rVV10 run on monoclinic ordered Zr0.5Hf0.5Se2 (space group C2/m) finished: calculated direct band gap = 0.300 eV
HSE06 run on tetragonal Li3SbS4 (space group I-42m) finished: calculated direct band gap = 3.410 eV
HSE06 run on MgBiO3 (space group R-3) finished: calculated direct band gap = 2.385 eV
N12-SX run on PtGeS (space group Pca21), (100) surface, 5.9 Å film finished: calculated direct band gap = 2.177 eV
mTASK run on trigonal Hg2Mg2SSe3 (space group P3m1) finished: calculated direct band gap = 1.423 eV
HSE06 run on cubic Sc2GeO4 (space group Fd-3m), at a pressure of 12 GPa finished: calculated direct band gap = 3.358 eV
DD-r2SCANH run on orthorhombic BaGa2Se4 (space group Cccm), +2.25% equibiaxial strain in (010), other strain components zero finished: calculated direct band gap = 3.493 eV
BEEF-vdW run on Hf2PtSe3Te3 (space group Cm), +1.6% uniaxial strain along [100], other dimensions held finished: calculated direct band gap = 0.471 eV
DD-r2SCANH run on K3ClBr2 (space group P-3m1) finished: calculated direct band gap = 7.634 eV
r2SCANh run on Mg2CdP2 (space group P3m1) finished: calculated direct band gap = 1.965 eV
HSEsol run on Cs2NbO3F (space group I4mm) finished: calculated direct band gap = 3.727 eV
HSE06 run on trigonal CdZnSSe (space group P3m1), under biaxial strain of -2.4% in the (0001) plane finished: calculated direct band gap = 2.137 eV, energy difference ΔE with respect to the unstrained lattice = 9.883 meV atom⁻¹, average in-plane stress (σxx + σyy)/2 (tensile > 0) = -2.775 GPa [experiment: Cd0.5Zn0.5S0.5Se0.5 (wurtzite, P63mc): band gap = 2.45 eV (film, 300 K, optical transmission)]
r2SCAN run on Zn3SSeTe (space group Imm2), +1.5% uniaxial strain along [010] finished: calculated direct band gap = 1.577 eV
HSE06+D3 run on tetragonal VAsO5 (space group P4/nmm), in the VPO5 lattice finished: calculated direct band gap = 4.035 eV, median energy of optical transitions = 9.105 eV
LDA run on monoclinic Ba2La2O2S3 (space group C2/m), in the Sr2La2O2S3 lattice finished: calculated direct band gap = 2.045 eV
DD-RSH-CAM run on RnF3 (space group P21/c) finished: calculated direct band gap = 7.220 eV
r2SCAN+D3(BJ) run on Ga6Al2Se5S3 (space group P3m1), +3% biaxial strain in the (0001) plane finished: calculated direct band gap = 1.182 eV
PBEsol run on trigonal Pb2SnSTe2 (space group P3m1), at a pressure of 1.5 GPa finished: calculated direct band gap = 0.159 eV
TM run on tetragonal Pb4CdTe5 (space group I4/m) finished: calculated direct band gap = 1.111 eV
PBEsol run on orthorhombic La2Br4ICl (space group Amm2) finished: calculated direct band gap = 2.381 eV
HSE06 run on monoclinic Mg2Zn2SnWO8 (space group C2/m) (remark: doubtful) finished: calculated direct band gap = 1.292 eV
HSE06+D3(BJ) run on SbAs7O12 (space group P1) finished: calculated direct band gap = 3.826 eV
HISS run on orthorhombic Mg4ZnS2Se3 (space group Imm2), under biaxial strain of -0.75% in the (001) plane finished: calculated direct band gap = 4.081 eV
WC run on Cu2SiSeTe2 (space group Cmc21), (010) surface, 3.5 Å film finished: calculated direct band gap = 1.381 eV